First-principles data

Calculations on Rb2AgVS4 (rubidium silver vanadium sulfide) (#70) with r2SCAN+rVV10 yield a C_V,m at 50 K of 77.6 J/(mol K), a C_V,m at 100 K of 125.6 J/(mol K), a C_V,m at 200 K of 166.4 J/(mol K), a C_V,m at 298 K of 182.4 J/(mol K), a C_V,m at 600 K of 194.4 J/(mol K) and a C_V,m at 1000 K of 197.6 J/(mol K).

Calculations on ordered WSe0.5S1.5 (#187) with r2SCAN+rVV10 yield a C_V,m at 50 K of 11.1 J/(mol K), a C_V,m at 100 K of 30.3 J/(mol K), a C_V,m at 200 K of 55.2 J/(mol K), a C_V,m at 298 K of 64.5 J/(mol K), a C_V,m at 600 K of 72.0 J/(mol K) and a C_V,m at 1000 K of 73.8 J/(mol K).

With DFT (r2SCAN), we obtain for Y2ScN3 (yttrium scandium nitride) (#164) a C_V,m at 50 K of 12.6 J/(mol K), a C_V,m at 100 K of 47.4 J/(mol K), a C_V,m at 200 K of 98.4 J/(mol K), a C_V,m at 298 K of 121.2 J/(mol K), a C_V,m at 600 K of 141.6 J/(mol K) and a C_V,m at 1000 K of 146.4 J/(mol K).

Calculations on (H3O)(HF)3F (#2) with r2SCAN+rVV10 yield a C_V,m at 50 K of 40 J/(mol K), a C_V,m at 100 K of 73 J/(mol K), a C_V,m at 200 K of 108 J/(mol K), a C_V,m at 298 K of 134 J/(mol K), a C_V,m at 600 K of 185 J/(mol K) and a C_V,m at 1000 K of 220 J/(mol K).

With r2SCAN+U+rVV10, we obtain for KFeH4P4O14 (#2) a C_V,m at 50 K of 58 J/(mol K), a C_V,m at 100 K of 137 J/(mol K), a C_V,m at 200 K of 254 J/(mol K), a C_V,m at 298 K of 336 J/(mol K), a C_V,m at 600 K of 470 J/(mol K) and a C_V,m at 1000 K of 535 J/(mol K).

Calculations on Na2CuSbS3 (P21/c) with DFT (r2SCAN) yield a C_V,m at 50 K of 59.5 J/(mol K), a C_V,m at 100 K of 112.0 J/(mol K), a C_V,m at 200 K of 151.9 J/(mol K), a C_V,m at 298 K of 163.1 J/(mol K), a C_V,m at 600 K of 171.5 J/(mol K) and a C_V,m at 1000 K of 173.6 J/(mol K).

Calculations on ordered GaSb0.75As0.25 (#121) with r2SCAN+rVV10 yield a C_V,m at 50 K of 16.8 J/(mol K), a C_V,m at 100 K of 32.8 J/(mol K), a C_V,m at 200 K of 44.2 J/(mol K), a C_V,m at 298 K of 47.2 J/(mol K), a C_V,m at 600 K of 49.2 J/(mol K) and a C_V,m at 1000 K of 49.6 J/(mol K).

With DFT (r2SCAN), we obtain for Ag2TiTeO6 (#146) a C_V,m at 50 K of 51 J/(mol K), a C_V,m at 100 K of 94 J/(mol K), a C_V,m at 200 K of 158 J/(mol K), a C_V,m at 298 K of 194 J/(mol K), a C_V,m at 600 K of 232 J/(mol K) and a C_V,m at 1000 K of 243 J/(mol K).

With r2SCAN+U, we obtain for FeSO4 (Pnma) a C_V,m at 50 K of 16.8 J/(mol K), a C_V,m at 100 K of 45.0 J/(mol K), a C_V,m at 200 K of 77.4 J/(mol K), a C_V,m at 298 K of 97.8 J/(mol K), a C_V,m at 600 K of 128.4 J/(mol K) and a C_V,m at 1000 K of 141.0 J/(mol K). In experiments on FeSO4 (Cmcm), the heat capacity is 100.6 J/(mol K) (298.15 K, calorimetry).

Calculations on Zr2MoO6 (zirconium molybdenum oxide) (#2) with r2SCAN+U yield a C_V,m at 50 K of 14.4 J/(mol K), a C_V,m at 100 K of 55.8 J/(mol K), a C_V,m at 200 K of 128.7 J/(mol K), a C_V,m at 298 K of 168.3 J/(mol K), a C_V,m at 600 K of 207.0 J/(mol K) and a C_V,m at 1000 K of 217.8 J/(mol K).

Calculations on KAg3Mn(CN)6 (P312) with DFT (r2SCAN) yield a C_V,m at 50 K of 112 J/(mol K), a C_V,m at 100 K of 202 J/(mol K), a C_V,m at 200 K of 301 J/(mol K), a C_V,m at 298 K of 337 J/(mol K), a C_V,m at 600 K of 371 J/(mol K) and a C_V,m at 1000 K of 393 J/(mol K).

With DFT (r2SCAN), we obtain for Ag2In2GeO6 (#12) a C_V,m at 50 K of 52 J/(mol K), a C_V,m at 100 K of 100 J/(mol K), a C_V,m at 200 K of 175 J/(mol K), a C_V,m at 298 K of 217 J/(mol K), a C_V,m at 600 K of 257 J/(mol K) and a C_V,m at 1000 K of 268 J/(mol K).

With DFT (r2SCAN), we obtain for zircon scandium orthovanadate (ScVO4) a C_V,m at 50 K of 13.2 J/(mol K), a C_V,m at 100 K of 45.6 J/(mol K), a C_V,m at 200 K of 88.2 J/(mol K), a C_V,m at 298 K of 109.2 J/(mol K), a C_V,m at 600 K of 135.6 J/(mol K) and a C_V,m at 1000 K of 144.0 J/(mol K).

With DFT (r2SCAN), we obtain for Sr2Cu3O4Cl2 (#139) a C_V,m at 50 K of 60 J/(mol K), a C_V,m at 100 K of 138 J/(mol K), a C_V,m at 200 K of 207 J/(mol K), a C_V,m at 298 K of 236 J/(mol K), a C_V,m at 600 K of 263 J/(mol K) and a C_V,m at 1000 K of 271 J/(mol K).

With DFT (r2SCAN), we obtain for NiGaCr4Se8 (nickel gallium chromium selenide) (#216) a C_V,m at 50 K of 84 J/(mol K), a C_V,m at 100 K of 207 J/(mol K), a C_V,m at 200 K of 300 J/(mol K), a C_V,m at 298 K of 326 J/(mol K), a C_V,m at 600 K of 343 J/(mol K) and a C_V,m at 1000 K of 347 J/(mol K).

Calculations on YCo2Ge2 (I4/mmm) with DFT (r2SCAN) yield a C_V,m at 50 K of 27.5 J/(mol K), a C_V,m at 100 K of 71.0 J/(mol K), a C_V,m at 200 K of 105.5 J/(mol K), a C_V,m at 298 K of 115.5 J/(mol K), a C_V,m at 600 K of 122.5 J/(mol K) and a C_V,m at 1000 K of 124.0 J/(mol K).

With DFT (r2SCAN), we obtain for blödite-type Na2Cd(SO4)2·4H2O a C_V,m at 50 K of 80 J/(mol K), a C_V,m at 100 K of 172 J/(mol K), a C_V,m at 200 K of 280 J/(mol K), a C_V,m at 298 K of 352 J/(mol K), a C_V,m at 600 K of 468 J/(mol K) and a C_V,m at 1000 K of 530 J/(mol K).

Calculations on Ba2GeSe4 (#40) with r2SCAN+rVV10 yield a C_V,m at 50 K of 81.9 J/(mol K), a C_V,m at 100 K of 131.6 J/(mol K), a C_V,m at 200 K of 160.3 J/(mol K), a C_V,m at 298 K of 168.0 J/(mol K), a C_V,m at 600 K of 172.9 J/(mol K) and a C_V,m at 1000 K of 174.3 J/(mol K).

Calculations on lithium nitride hydride (Li4NH) (#88) with DFT (r2SCAN) yield a C_V,m at 50 K of 5.4 J/(mol K), a C_V,m at 100 K of 25.2 J/(mol K), a C_V,m at 200 K of 69.6 J/(mol K), a C_V,m at 298 K of 99.0 J/(mol K), a C_V,m at 600 K of 132.6 J/(mol K) and a C_V,m at 1000 K of 142.8 J/(mol K).

Calculations on CsTiBr3 (cesium titanium bromide) (#12) with r2SCAN+U+rVV10 yield a C_V,m at 50 K of 67.5 J/(mol K), a C_V,m at 100 K of 99.5 J/(mol K), a C_V,m at 200 K of 117.0 J/(mol K), a C_V,m at 298 K of 121.0 J/(mol K), a C_V,m at 600 K of 124.0 J/(mol K) and a C_V,m at 1000 K of 124.5 J/(mol K).

Calculations on Ag3Sn2Ge3P6 (#217) with DFT (r2SCAN) yield a C_V,m at 50 K of 106 J/(mol K), a C_V,m at 100 K of 196 J/(mol K), a C_V,m at 200 K of 286 J/(mol K), a C_V,m at 298 K of 316 J/(mol K), a C_V,m at 600 K of 340 J/(mol K) and a C_V,m at 1000 K of 346 J/(mol K).

With DFT (r2SCAN), we obtain for WFeSi (tungsten iron silicide) (#216) a C_V,m at 50 K of 8.1 J/(mol K), a C_V,m at 100 K of 27.6 J/(mol K), a C_V,m at 200 K of 54.0 J/(mol K), a C_V,m at 298 K of 63.9 J/(mol K), a C_V,m at 600 K of 72.0 J/(mol K) and a C_V,m at 1000 K of 73.8 J/(mol K).

With DFT (r2SCAN), we obtain for BaCuF4 (barium copper fluoride) (#36) a C_V,m at 50 K of 35.4 J/(mol K), a C_V,m at 100 K of 78.6 J/(mol K), a C_V,m at 200 K of 118.8 J/(mol K), a C_V,m at 298 K of 133.2 J/(mol K), a C_V,m at 600 K of 145.2 J/(mol K) and a C_V,m at 1000 K of 148.2 J/(mol K).

Calculations on copper sesquioxide (Cu2O3) (#167) with DFT (r2SCAN) yield a C_V,m at 50 K of 6.5 J/(mol K), a C_V,m at 100 K of 29.5 J/(mol K), a C_V,m at 200 K of 73.0 J/(mol K), a C_V,m at 298 K of 95.5 J/(mol K), a C_V,m at 600 K of 116.0 J/(mol K) and a C_V,m at 1000 K of 121.5 J/(mol K).

With DFT (r2SCAN), we obtain for SrGeOSe2 (#19) a C_V,m at 50 K of 43.0 J/(mol K), a C_V,m at 100 K of 74.5 J/(mol K), a C_V,m at 200 K of 100.0 J/(mol K), a C_V,m at 298 K of 110.0 J/(mol K), a C_V,m at 600 K of 120.0 J/(mol K) and a C_V,m at 1000 K of 123.0 J/(mol K).

Calculations on CuBe2GaSe4 (copper beryllium gallium selenide) (#121) with DFT (r2SCAN) yield a C_V,m at 50 K of 46.4 J/(mol K), a C_V,m at 100 K of 101.6 J/(mol K), a C_V,m at 200 K of 154.4 J/(mol K), a C_V,m at 298 K of 175.2 J/(mol K), a C_V,m at 600 K of 192.8 J/(mol K) and a C_V,m at 1000 K of 196.8 J/(mol K).

With r2SCAN+rVV10, we obtain for BaZnOTe (#186) a C_V,m at 50 K of 37.6 J/(mol K), a C_V,m at 100 K of 64.8 J/(mol K), a C_V,m at 200 K of 85.2 J/(mol K), a C_V,m at 298 K of 92.0 J/(mol K), a C_V,m at 600 K of 97.6 J/(mol K) and a C_V,m at 1000 K of 98.8 J/(mol K).

Calculations on MgRuO4 (magnesium ruthenium oxide) (#13) with DFT (r2SCAN) yield a C_V,m at 50 K of 9.6 J/(mol K), a C_V,m at 100 K of 36.0 J/(mol K), a C_V,m at 200 K of 83.4 J/(mol K), a C_V,m at 298 K of 109.8 J/(mol K), a C_V,m at 600 K of 136.8 J/(mol K) and a C_V,m at 1000 K of 144.6 J/(mol K).

Calculations on ZnAl2Te2Se2 (#1) with r2SCAN+rVV10 yield a C_V,m at 50 K of 60.2 J/(mol K), a C_V,m at 100 K of 107.8 J/(mol K), a C_V,m at 200 K of 148.4 J/(mol K), a C_V,m at 298 K of 161.0 J/(mol K), a C_V,m at 600 K of 170.8 J/(mol K) and a C_V,m at 1000 K of 173.6 J/(mol K).

With DFT (r2SCAN), we obtain for pyrochlore lutetium digermanate (Lu2Ge2O7) (#227) a C_V,m at 50 K of 30 J/(mol K), a C_V,m at 100 K of 76 J/(mol K), a C_V,m at 200 K of 155 J/(mol K), a C_V,m at 298 K of 202 J/(mol K), a C_V,m at 600 K of 252 J/(mol K) and a C_V,m at 1000 K of 266 J/(mol K). As measured, Lu2Ge2O7 (P43212) has a heat capacity of 220 J/(mol K) (polycrystal, 298 K, DSC at 350-1000 K).

With DFT (r2SCAN), we obtain for Sn3Ge (P-4m2) a C_V,m at 50 K of 40.4 J/(mol K), a C_V,m at 100 K of 72.0 J/(mol K), a C_V,m at 200 K of 90.8 J/(mol K), a C_V,m at 298 K of 95.6 J/(mol K), a C_V,m at 600 K of 98.8 J/(mol K) and a C_V,m at 1000 K of 99.2 J/(mol K).

Calculations on Ag2SiSe3 (#14) with DFT (r2SCAN) yield a C_V,m at 50 K of 68.4 J/(mol K), a C_V,m at 100 K of 104.4 J/(mol K), a C_V,m at 200 K of 130.8 J/(mol K), a C_V,m at 298 K of 139.8 J/(mol K), a C_V,m at 600 K of 147.0 J/(mol K) and a C_V,m at 1000 K of 148.8 J/(mol K).